Calculated properties

Compound & Symmetry & Case & lab value & Method & Remark & Result \\
\hline
rhombohedral BaTiO3 & - & - & BaTiO3 (P4mm): thermal conductivity 3 W/(m K) (ceramic), thermal conductivity 4.2 W/(m K) (single crystal, in the basal plane, 295 K, scanning thermal microscopy), thermal conductivity 2.6 W/(m K) (single crystal, along c, 295 K, frequency-domain thermoreflectance) & r2SCAN meta-GGA & - & lowest optical phonon at the zone centre (negative if imaginary) 170.5 cm⁻¹; mean lattice thermal conductivity at 300 K 7.798 W/(m K); lattice thermal conductivity across the c axis at 300 K 7.932 W/(m K); lattice thermal conductivity along the c axis at 300 K 7.528 W/(m K); mean lattice thermal conductivity at 300 K with a single isotope of each element 7.830 W/(m K) \\
Y3Ru2In & No. 123 & - & - & HSE06 hybrid DFT & - & lowest optical phonon at the zone centre (negative if imaginary) 69.92 cm⁻¹ \\
Na2GaBO4 & No. 82 & - & - & GGA-PBEsol & - & lowest optical phonon at the zone centre (negative if imaginary) 121.3 cm⁻¹; mean electronic relative permittivity 3.005; long-wavelength refractive index (mean over directions) 1.733; birefringence (extraordinary less ordinary index) 0.010 \\
ilmenite ZnSnO3 & - & - & - & GGA-PBEsol & - & lowest optical phonon at the zone centre (negative if imaginary) 113.1 cm⁻¹ \\
Sr2ScAgF8 & No. 139 & - & - & GGA-PBEsol & - & lowest optical phonon at the zone centre (negative if imaginary) -78.32 cm⁻¹; mean electronic relative permittivity 2.651; long-wavelength refractive index (mean over directions) 1.628; birefringence (extraordinary less ordinary index) -0.026 \\
Cr2CuRuNi2Ga2 & C222 & - & - & PET-OMat-S (machine-learned potential) & not the ground state & lowest optical phonon at the zone centre (negative if imaginary) 72.18 cm⁻¹ \\
CaMgAsI & No. 166 & - & - & HSE06+D3 & - & lowest optical phonon at the zone centre (negative if imaginary) 38.63 cm⁻¹ \\
PbGe5Si2 & No. 25 & - & - & r2SCAN meta-GGA & - & lowest optical phonon at the zone centre (negative if imaginary) 51.58 cm⁻¹ \\
Cs2CaH2F2 & No. 139 & P = 1 GPa & - & r2SCAN meta-GGA & - & lowest optical phonon at the zone centre (negative if imaginary) 54.10 cm⁻¹; mean electronic relative permittivity 2.694; long-wavelength refractive index (mean over directions) 1.641; birefringence (extraordinary less ordinary index) -0.009 \\
Mo2C & No. 164 & - & - & DFT-LDA & - & lowest optical phonon at the zone centre (negative if imaginary) 204.7 cm⁻¹ \\
NaIrTe2 & No. 164 & - & - & SevenNet-0 (machine-learned potential) & - & lowest optical phonon at the zone centre (negative if imaginary) 84.92 cm⁻¹ \\
Sc4Nb3Se & Cmmm & - & - & GGA-PBEsol & - & lowest optical phonon at the zone centre (negative if imaginary) -74.36 cm⁻¹ \\
Na2SnMg2Te4 & No. 12 & - & - & HSE06 hybrid DFT & - & lowest optical phonon at the zone centre (negative if imaginary) -45.62 cm⁻¹ \\
Pb2Mg2S3Se & R-3m & - & - & r2SCAN meta-GGA & - & lowest optical phonon at the zone centre (negative if imaginary) 46.60 cm⁻¹ \\
Al4PAs2Sb & No. 121 & uniaxial [100] strain of +3%, laterally clamped & - & PET-OMat-S (machine-learned potential) & - & lowest optical phonon at the zone centre (negative if imaginary) 90.51 cm⁻¹ \\
Lu2PdAg & No. 123 & keeping the Sc2PdAg lattice & - & r2SCAN meta-GGA & - & lowest optical phonon at the zone centre (negative if imaginary) 82.31 cm⁻¹ \\
NiAs-type AlAs & P63/mmc & +2.4% biaxial strain in the (0001) plane & - & r2SCAN meta-GGA & - & lowest optical phonon at the zone centre (negative if imaginary) 143.9 cm⁻¹ \\
Ir5RhSi4 & No. 12 & - & - & PET-OMat-S (machine-learned potential) & - & lowest optical phonon at the zone centre (negative if imaginary) 77.43 cm⁻¹ \\
A15 Ti3Ir & - & +1.2% (001) biaxial strain & - & GGA-PBEsol & - & lowest optical phonon at the zone centre (negative if imaginary) 104.4 cm⁻¹ \\
α′-Ag3In & No. 221 & uniaxial [111] strain of +1%, laterally clamped & - & GGA-PBEsol & - & lowest optical phonon at the zone centre (negative if imaginary) 93.91 cm⁻¹ \\
Ti2Ru3Al & No. 123 & +2.4% (001) biaxial strain & - & r2SCAN meta-GGA & - & lowest optical phonon at the zone centre (negative if imaginary) 107.1 cm⁻¹ \\
MoSnO4 & No. 198 & +1.5% (001) biaxial strain & - & r2SCAN meta-GGA & - & lowest optical phonon at the zone centre (negative if imaginary) 45.86 cm⁻¹; mean electronic relative permittivity 4.230; long-wavelength refractive index (mean over directions) 2.057 \\
HgNi & No. 221 & (001) in-plane biaxial strain of -2.25%, no out-of-plane cell relaxation & - & HSE06 hybrid DFT & - & lowest optical phonon at the zone centre (negative if imaginary) 197.7 cm⁻¹ \\
WSe3 & No. 221 & +0.8% (001) biaxial strain & - & SOGGA11 & doubtful & lowest optical phonon at the zone centre (negative if imaginary) -51.42 cm⁻¹ \\